DFT results

The 121Sb Mössbauer effect in MnSbSe$_2$Cl [C2/m, monoclinic] was studied in r2SCAN+rVV10, where its δ(Sb) relative to InSb equals -6.08 mm/s, its Sb quadrupole coupling constant equals 7.30 mm/s, its EFG tensor eigenvalue V$_{zz}$ for Sb equals -16.7 ×10²¹ V/m² and its Sb-site field-gradient asymmetry parameter equals 0.09.
Within r2SCAN+U, beta-Ni$_2$As$_2$O$_7$ [C2/m, monoclinic] is found to have an average Ni Bader charge of 1.42 e, an average As Bader charge of 2.90 e and an average O Bader charge of -1.24 e.
GeB$_3$ [Imma, orthorhombic] was studied in r2SCAN meta-GGA, where its pressure derivative of the highest mode frequency equals 8.0 cm-1/GPa, its Grüneisen constant of the highest-frequency vibration equals 1.16, its minimum mode Grüneisen parameter γ$_{min}$ (ω ≥ 50 cm-1) equals -0.58 and its bulk modulus equals 152 GPa.
Within r2SCAN+rVV10, monolayer ZrNCl on Au(111) is found to have an unrelaxed interfacial cleavage energy of 0.361 J/m2, an interfacial spacing of 3.25 Å, a contact work function of 5.33 eV and an E$_{vac}$(with sheet) − E$_{vac}$(without sheet) of -0.493 eV.
The 121Sb Mössbauer effect in CsTl$_2$SbBr$_6$ [R3, rhombohedral] was studied in r2SCAN+rVV10, where its δ(Sb) relative to InSb equals -9.79 mm/s, its Sb quadrupole coupling constant equals 0.18 mm/s, its EFG tensor eigenvalue V$_{zz}$ for Sb equals -0.42 ×10²¹ V/m² and its Sb-site field-gradient asymmetry parameter equals 0.00.
corundum-type Mg$_4$Nb$_2$O$_9$ was studied in r2SCAN meta-GGA, where its phonon thermal conductivity κ$_{ph}$ in the direction where it is highest, from the Boltzmann equation with r2SCAN at 300 K equals 7.96 W/(m·K).
Na2Te [Fm-3m] (on the r2SCAN+rVV10 structure) was studied in G₀W₀@r2SCAN, plus r2SCAN's shift by spin-orbit coupling, where its computed band gap E$_g$ equals 3.78 eV.
Within r2SCAN+rVV10, Y$_4$ScSb$_5$ [I4/m, tetragonal] is found to have a K$_0$ of 66 GPa.
The (010) facet of AgCrF$_7$ [Pnma, orthorhombic] (2 F termination above AgCrF$_3$) was studied in r2SCAN meta-GGA, where its surface energy per unit area equals 0.10 J/m2.
Nb$_{13}$Rh$_3$ [Amm2, orthorhombic] was studied in r2SCAN meta-GGA, where its mean Bader basin volume V$_{Bader}$ of Nb equals 16.5 Å³ and its mean Bader basin volume V$_{Bader}$ of Rh equals 19.9 Å³.
Holes in LaY$_3$Sc$_4$O$_{12}$ [Pm, monoclinic] was studied in HSE06 + spin-orbit coupling, where its Seebeck coefficient α for a doping density of 1e+18/cm³ at 300 K equals 582 μV/K, its Seebeck coefficient α for a doping density of 1e+19/cm³ at 300 K equals 386 μV/K, its Seebeck coefficient α for a doping density of 1e+20/cm³ at 300 K equals 207 μV/K and its Seebeck coefficient α for a doping density of 1e+21/cm³ at 300 K equals 98 μV/K.
Y$_3$Au$_2$Al$_3$ [P$\bar{6}$2m, hexagonal] was studied in r2SCAN meta-GGA, where its product of resistivity and electron mean free path along the least favourable axis equals 35.9 ×10⁻¹⁶ Ω m².
In the lab, Mg2P2O7 (P21/c) shows a volume of 10.84 Å³/atom (diffraction). α-Mg$_2$P$_2$O$_7$ [P2$_1$/c, monoclinic] was studied in r2SCAN meta-GGA, where its volume per atom equals 10.9 Å³/atom.
Within r2SCAN + spin-orbit coupling, holes in SrAuScTe$_3$ [P2$_1$/m, monoclinic] (remark: The undoped crystal's own electrons and holes change the coefficient by 10 μV/K or more up to 10¹⁹ per cm³ at 600 K and up to 10¹⁹ at 900 K, and the second set's often at heavier doping and lower temperature too. Those values hang on the gap, and on giving electrons and holes the same relaxation time. r2SCAN usually makes a gap too narrow. HSE06 gives these bands a gap of 0.57 eV) is found to have a Seebeck coefficient α for a doping density of 1e+18/cm³ at 600 K of 97 μV/K, a Seebeck coefficient α for a doping density of 1e+19/cm³ at 600 K of 240 μV/K, a Seebeck coefficient α for a doping density of 1e+20/cm³ at 600 K of 121 μV/K and a Seebeck coefficient α for a doping density of 1e+21/cm³ at 600 K of 40 μV/K.
Heusler VNi$_2$Sn [Fm$\bar{3}$m, cubic] was studied in HSE06 hybrid DFT, where its net magnetization equals 0.60 μB/atom.
Rb$_2$KPaCl$_8$ [P2/m, monoclinic] was studied in r2SCAN+rVV10, where its distance to the convex hull equals 103 meV per atom, its E$_{coh}$ equals 3.84 eV per atom, its volumetric mass density equals 2.96 g cm⁻³ and its energy of formation including the spin-orbit interaction equals -2.187 eV per atom.